Simulation summary

* indium aluminum nitride (In3Al2N5) (space group I-4m2): HSE computed max. energy gap near EF 1.754 eV, computed energy gap between occupied and unoccupied states 1.754 eV; vs measured: Al0.40In0.60N (alloy, P63mc): optical gap 2.3 eV (film, 298 K, apparent gap, high residual carrier concentration, optical transmittance)
* InGa7N8 (space group Pm): HSE computed max. energy gap near EF 2.577 eV, computed energy gap between occupied and unoccupied states 2.577 eV
* Ba2Mn2As2O (space group C2/m), oxygen-site chlorine, 1/4 substitution: GGA-PBEsol computed max. energy gap near EF 0.548 eV, computed energy gap between occupied and unoccupied states 0.000 eV
* Cd6SSe4Te (space group Cm), neutral tellurium antisite on the selenium site (site 1 of 4), periodic cell with 36 atoms: PBEsol+D3(BJ) computed max. energy gap near EF 0.439 eV, computed energy gap between occupied and unoccupied states 0.439 eV
* RuAsP (space group P2/m), Sb substituting for As, 1 in 8: HSE computed max. energy gap near EF 0.589 eV, computed energy gap between occupied and unoccupied states 0.589 eV; vs measured: undoped RuAsP (phase not stated): optical gap 0.8 eV (298 K, approximate, sintered powder, diffuse reflectance)
* Cd6S2SeTe3 (space group P3m1), neutral S vacancy (site 2 of 2), 36-atom cell: HSE computed max. energy gap near EF 0.989 eV, computed energy gap between occupied and unoccupied states 0.989 eV
* Sb4O5Cl2 (space group P21/c), chlorine-site sulfur, 1/8 substitution: DD-RSH-CAM computed max. energy gap near EF 2.173 eV, computed energy gap between occupied and unoccupied states 2.101 eV, total spin magnetic moment of the cell 1 Bohr magnetons, largest local spin magnetic moment μ_spin 0.346 Bohr magnetons; vs measured: undoped Sb4O5Cl2 (monoclinic, P21/c): band gap 3.37 eV (powder, UV-vis diffuse reflectance)
* CdSnPAs (space group I212121), arsenic-site germanium, 1/10 substitution: HSE computed max. energy gap near EF 0.571 eV, computed energy gap between occupied and unoccupied states 0.000 eV
* rock-salt PbTe (space group Fm-3m), lead-site niobium, 1/16 substitution: HSE (remark: doubtful) computed max. energy gap near EF 0.638 eV, computed energy gap between occupied and unoccupied states 0.638 eV; vs measured: undoped PbTe (cubic, Fm-3m): band gap 0.31 eV (298 K)
* lithium yttrium fluoride (LiYF4) (space group I41/a), neutral yttrium vacancy, periodic cell with 24 atoms: r2SCAN-L (remark: doubtful: the cell, or its vacuum, may be too small for this result) computed max. energy gap near EF 6.507 eV, computed energy gap between occupied and unoccupied states 0.822 eV; vs measured: undoped LiYF4 (I41/a): optical gap 10.7 eV (single crystal, reflection spectra)
* magnesium gallium tin nitride (MgGa2SnN4) (space group Pm): DSH computed max. energy gap near EF 2.639 eV, computed energy gap between occupied and unoccupied states 2.639 eV
* calcium manganese tungsten oxide (Ca2MnWO6) (space group P21/c), neutral oxygen interstitial, periodic cell with 40 atoms: r2SCAN0 (remark: not the ground state) computed max. energy gap near EF 2.406 eV, computed energy gap between occupied and unoccupied states 2.406 eV, total spin magnetic moment of the cell 18 Bohr magnetons, largest local spin magnetic moment μ_spin 4.455 Bohr magnetons
* magnesium yttrium chromium sulfide (Mg2Y3CrS8) (space group R-3m), neutral hydrogen interstitial, periodic cell with 28 atoms: r2SCAN+rVV10 computed max. energy gap near EF 1.381 eV, computed energy gap between occupied and unoccupied states 0.000 eV
* sodium gallium telluride (NaGaTe2) (space group I-42d), tellurium-site iodine, 1/16 substitution: DD-RSH-CAM computed max. energy gap near EF 1.466 eV, computed energy gap between occupied and unoccupied states 0.774 eV, total spin magnetic moment of the cell 1 Bohr magnetons, largest local spin magnetic moment μ_spin 0.129 Bohr magnetons
* Cd8Se5Te3 (space group Pm): HSE computed max. energy gap near EF 1.144 eV, computed energy gap between occupied and unoccupied states 1.144 eV
* CdGeN2 (space group I-42d): HSE computed max. energy gap near EF 2.079 eV, computed energy gap between occupied and unoccupied states 2.079 eV
* WMoS3Se (space group P-1), molybdenum-site rhenium, 1/4 substitution: HSE06+D3(BJ) computed max. energy gap near EF 0.582 eV, computed energy gap between occupied and unoccupied states 0.000 eV
* cadmium mercury telluride (Cd5HgTe6) (space group R3): DD-r2SCANH computed max. energy gap near EF 1.474 eV, computed energy gap between occupied and unoccupied states 1.474 eV
* stannite-type MgCu2SnSe4, neutral magnesium antisite on the copper site, periodic cell with 32 atoms: HSE (remark: doubtful) computed max. energy gap near EF 0.858 eV
* Sr2ScBiO6 (space group R-3): r²SCAN computed max. energy gap near EF 2.714 eV, computed energy gap between occupied and unoccupied states 2.714 eV
* lithium lanthanum iron oxide (LiLa2FeO6) (space group R-3): PBEsol+U (remark: not the ground state) computed max. energy gap near EF 1.022 eV, computed energy gap between occupied and unoccupied states 1.022 eV
* Ba4N2FBr (space group R-3m), nitrogen-site phosphorus, 1/8 substitution: r2SCAN+rVV10 computed max. energy gap near EF 1.086 eV, computed energy gap between occupied and unoccupied states 1.086 eV
* GaAl5Sb6 (space group Pmm2), Si substituting for Al (site 2 of 3), 1 in 10: r²SCAN computed max. energy gap near EF 0.685 eV, computed energy gap between occupied and unoccupied states 0.000 eV
* Ag2Ga2Se3Te (space group C2), selenium-site sulfur (site 1 of 2), 1/12 substitution: r²SCAN computed max. energy gap near EF 0.841 eV, computed energy gap between occupied and unoccupied states 0.841 eV